r²SCAN run on SrCa(CO3)2 [Pmc21] finished: average volume per atom = 12.3 A^3/atom [lab value: volume = 12.24 Å³/atom (diffraction)]
r2SCAN+rVV10 run on Ru2AgP3 [Pm] finished: average volume per atom = 14.8 A^3/atom
r²SCAN run on BaIn6Sn2 [P4/mmm] finished: average volume per atom = 29.6 A^3/atom
r2SCAN+rVV10 run on Cs4Br3Cl [Cmmm] finished: average volume per atom = 45.7 A^3/atom
r2SCAN+U run on AcCoIrO6 [P312] finished: average volume per atom = 13.4 A^3/atom
r2SCAN+rVV10 run on Rb2Ce2PuS6 [C2/m] finished: average volume per atom = 31.0 A^3/atom
LDA run on ZrNi2Si2 [I4/mmm] finished: average volume per atom = 13.2 A^3/atom [lab value: volume = 13.61 Å³/atom (diffraction)]
PET-OMat-S (machine-learned potential) run on Co4Pd5PtNi2 [P1], P1 configuration, 40% heteroatomic pairs finished: average volume per atom = 13.4 A^3/atom
GGA-PBEsol run on MnPb2 [I4/mcm] (remark: not the ground state) finished: average volume per atom = 22.4 A^3/atom
r²SCAN run on Zn8S6SeTe [R3m] finished: average volume per atom = 21.0 A^3/atom
GGA-PBEsol run on MoPd4Ag [Pmmm], (010) biaxial strain, ε = +2.4% finished: average volume per atom = 15.1 A^3/atom
r²SCAN run on MnNiSi [P-62m] finished: average volume per atom = 12.1 A^3/atom
r2SCAN+rVV10 run on Tl4Se2S [Cmcm] finished: average volume per atom = 30.1 A^3/atom
r2SCAN+rVV10 run on Cs3YAc2Se6 [C2/m] finished: average volume per atom = 36.1 A^3/atom
LDA run on CdPb4S3Se2 [I4/mmm] finished: average volume per atom = 25.5 A^3/atom
r2SCAN+D3(BJ) run on C24H18N6 [P-1], under an applied pressure of 1 GPa finished: average volume per atom = 9.0 A^3/atom [lab value: C24H18N6 (P-1) at ambient pressure: volume = 10.20 Å³/atom (298 K, diffraction)]
r2SCAN+rVV10 run on CdZnTeS [R3m] finished: average volume per atom = 26.5 A^3/atom
Stillinger-Weber (force field) run on ZnS (zinc sulphide) [P3m1], (0001) biaxial strain, ε = +1.6% finished: average volume per atom = 20.0 A^3/atom [lab value: unstrained ZnS (4-layer polytype, P63mc): volume = 19.81 Å³/atom (diffraction)]
WC run on half-Heusler YNiBi finished: average volume per atom = 21.8 A^3/atom
r²SCAN run on Pt3Ge0.5Al0.5 [I4/mcm], random alloy finished: average volume per atom = 15.0 A^3/atom
PET-OMat-S (machine-learned potential) run on RbPtO6I [P312], (11-20) biaxial strain, ε = -1.6% finished: average volume per atom = 16.8 A^3/atom
r²SCAN run on CrTa6O16 [Pm] finished: average volume per atom = 11.8 A^3/atom
r²SCAN run on Ba4Lu2ScHO7I2 [I4mm] finished: average volume per atom = 20.4 A^3/atom
GGA-PBEsol run on Mg2AgAu3Zn10 [Cm] finished: average volume per atom = 15.7 A^3/atom
GGA-PBEsol run on PuAl2 [Cmmm] finished: average volume per atom = 18.2 A^3/atom
r²SCAN run on CsMg2Hg2As3 [Pmmm] finished: average volume per atom = 27.4 A^3/atom
r²SCAN run on NaCN2H (sodium hydrogen cyanamide) [Pbcm] finished: average volume per atom = 11.6 A^3/atom [lab value: volume = 11.86 Å³/atom (diffraction)]
GGA-PBEsol run on Ta5Mn4Co [P4/mmm] finished: average volume per atom = 13.9 A^3/atom
GGA-PBEsol run on SnPd3Te6 [R3m] finished: average volume per atom = 24.3 A^3/atom
r2SCAN+rVV10 run on KNdGeS4 [P21] finished: average volume per atom = 25.7 A^3/atom
r²SCAN run on FrRb4Au5 [P4/mmm] finished: average volume per atom = 35.6 A^3/atom
PET-OMat-S (machine-learned potential) run on MnAu9Cu2 [P4/mmm], under an applied pressure of 10 GPa finished: average volume per atom = 15.7 A^3/atom